Computed values

Task: estimate the TPSS result for the O_N defect (site 1 of 2) in beta-NaFeO2-type MgSiN2 (12.5% O).
Answer: net spin magnetization integrated over the cell 1 Bohr magnetons and maximum site-projected spin moment 0.231 Bohr magnetons

Q: What does r²SCAN+D3 give for Cd(OH)2·H2O [Cmc21]?
A: The density is 3.91 g/cm³ and the formation energy ΔEcp relative to the most competing phases is 23 meV per atom.

Q: What does r²SCAN give for tetragonal CuTlSe [P4/nmm, No. 129] (remark: without LO-TO splitting)?
A: The highest phonon wavenumber at q = 0 (without LO–TO splitting) is 165 1/cm.

Task: estimate the r²SCAN result for Li3Rh2In3 [I-42d].
Answer: net magnetization 0.0 μB/atom

Experiment gives unstrained Y2C (R-3m) a volume of 22.71 Å³/atom (diffraction).
Task: estimate the GGA-PBE result for rhombohedral Y2C [R-3m, No. 166] (-1% biaxial strain in the (0001) plane).
Answer: cell volume per atom 23 A^3/atom

As measured, CaO2H2 (P-3m1) has a density of 2.23 g/cm³ (portlandite) and a cohesive energy of 2097.9 kJ/mol (298 K, enthalpy of atomisation at 298.15 K).
Q: What does r²SCAN give for portlandite (CaO2H2)?
A: The density is 2.29 g/cm³, the formation energy ΔEcp relative to the most competing phases is -43 meV per atom and the atomisation energy per atom is 4.50 eV atom⁻¹.

Task: estimate the a Pourbaix diagram (r²SCAN, with tabulated energies of ions and oxides) result for cubic SnPdMg [F-43m, No. 216] (pH: 7).
Answer: Gibbs free energy relative to the stable Pourbaix phases at 1.23 V and pH 7 3.77 eV atom⁻¹, atomic fraction lost to dissolution or gas evolution at pH 7 and 1.23 V (excluding O and H) 33 % and PBR based on oxygen-containing solid products (pH 7, 1.23 V) 1.0

Task: estimate the r²SCAN result for monoclinic RuInCa2O6 [C2/m, No. 12].
Answer: cell volume per atom 12 A^3/atom

In experiments on unstrained ZnS (zincblende, F-43m), the band gap is 3.7 eV (300 K).
Task: estimate the HSE result for zinc-blende ZnS [F-43m] (+1.5% biaxial strain in the (001) plane).
Answer: theoretical Eg^dir 3.361 eV

Q: What does r²SCAN give for delafossite AgLuO2?
A: The cell volume per atom is 16 A^3/atom.

Q: What does r²SCAN give for double perovskite ReCoBa2O6?
A: The volume magnetization μ0M is 0.00 T.

Task: estimate the r²SCAN result for tetragonal Rh2SrP2 [I4/mmm, No. 139].
Answer: cell volume per atom 18 A^3/atom

Q: What does r²SCAN give for hexagonal Cu2MgPr [P63/mmc, No. 194]?
A: The formation enthalpy is -0.1 eV atom⁻¹.

Q: What does r²SCAN+U give for triclinic Mn3O5 [P-1, No. 2]?
A: The volume magnetization μ0M is 0.00 T.

Q: What does AM05 give for TaHf2C3 [P-3m1]?
A: The DOS near EF (about ±0.2 eV) is 0.230 states/eV per atom.

Q: What does GGA-PBEsol give for Pb6SSe2Te3 [C2/m] (+3.6% biaxial strain in the (001) plane) (remark: doubtful: the gap is so narrow that the bands may be crossed or inverted)?
A: The theoretical Eg^dir is 0.417 eV.

When InP (P63mc) is measured, the band gap is 1.42 eV (nanostructure, 300 K, photoluminescence).
Task: estimate the HSE06@PBE result for the (10-10) surface plane of WZ InP (10.8 Å film).
Answer: theoretical Eg^dir 1.630 eV

Q: What does r²SCAN give for ZnTe:P (N_P = 10^17.9 cm⁻³, T_growth = 650 °C, anion share = 0.45)?
A: The log10 of the p-type carrier density in 1/cm³ is 17.80, the acceptor energy level is 0.0447 eV and the supersaturation expressed as a chemical potential difference is -0.664 eV.

Task: estimate the GGA-PBE result for Sr2HfTiO6 [I4/m].
Answer: hole eff. mass (directional harmonic avg.) 1.909 mₑ

In the lab, VLuO4 (zircon type, I41/amd) shows a density of 6.23 g/cm³.
Q: What does GGA-PBEsol give for scheelite-type VLuO4 [I41/a, No. 88]?
A: The density is 7.17 g/cm³.

Task: estimate the a learned potential, harmonic, on a structure that the potential relaxed and DFT didn't result for orthorhombic AuK2CsTe2 [Cmcm, No. 63] (element: Cs).
Answer: frequency of the softest zone-centre optic mode with a machine-learning interatomic potential (negative when imaginary) -4 1/cm, highest Γ-point phonon frequency without LO-TO splitting (machine-learning potential) 203 1/cm, phonon ω_min over cell-doubling q (ML potential, < 0 if imaginary) -11 1/cm, largest imaginary phonon frequency from a machine-learning potential (given as negative, 0 if none) -11 1/cm and highest phonon frequency from a machine-learned interatomic potential 207 1/cm

Task: estimate the r²SCAN+rVV10 result for La3YSb2 [P-4m2].
Answer: formation enthalpy -1.0 eV atom⁻¹

As measured, Cd3Cs2Te4 (phase not stated) has a density of 5.54 g/cm³.
Q: What does r²SCAN+rVV10 give for orthorhombic Cd3Cs2Te4 [Ibam, No. 72]?
A: The density is 5.42 g/cm³ and the atomisation energy per atom is 2.60 eV atom⁻¹.

Q: What does PET-OMAD-S (machine-learned potential) give for ZnCdS2 [P-4m2]?
A: The cell volume per atom is 22 A^3/atom.

Q: What does GGA-PBEsol give for rhombohedral AlScN2 [R-3m, No. 166] (remark: without LO-TO splitting)?
A: The highest phonon wavenumber at q = 0 (without LO–TO splitting) is 681 1/cm.

Task: estimate the PBEsol+DMFT at 600 K result for CaMnO2 [R-3m] (double counting: following, kelvin: 600).
Answer: smaller of the magnetic-ion shares of the valence and conduction band edge states in DMFT, taken as 0 when no gap exists or a wide band sets it 0.0 % and DMFT lasting moment m averaged over the Mn sites 4.9 Bohr magnetons

Task: estimate the r²SCAN result for orthorhombic RhNaSi [Pnma, No. 62].
Answer: density 5.24 g/cm³, atomisation energy per atom 4.23 eV atom⁻¹ and DOS(EF) 0.30 per eV per atom

Task: estimate the r²SCAN result for rhombohedral GaScN2 [R-3m, No. 166] (on the lattice of ScInN2).
Answer: effective mass of electrons 0.58 mₑ

Q: What does r²SCAN give for hexagonal MoNaCs2F6 [P-6m2, No. 187]?
A: The cell volume per atom is 18 A^3/atom.

Task: estimate the r²SCANh result for orthorhombic CdBa2As2 [Cmc21, No. 36].
Answer: net magnetization 0.0 μB/atom

In experiments on EuTe (NaCl type, Fm-3m), the ordered moment is 6.94 μB (for Eu, extrapolated to 0 K).
Task: estimate the r²SCAN+D3 result for hexagonal EuTe [P63/mmc, No. 194].
Answer: largest site-resolved magnetic moment 6.91 Bohr magnetons, volume magnetization μ0M 1.16 T, absolute value of the spin polarization at EF 100 % and magnetic energy difference ΔE = E_other − EFM (lowest-energy other order) 9 meV per magnetic atom

Experiment gives YOCl (P4/nmm) a volume of 16.75 Å³/atom (diffraction).
Task: estimate the vdW-DF3-opt2 result for rhombohedral YOCl.
Answer: cell volume per atom 19 A^3/atom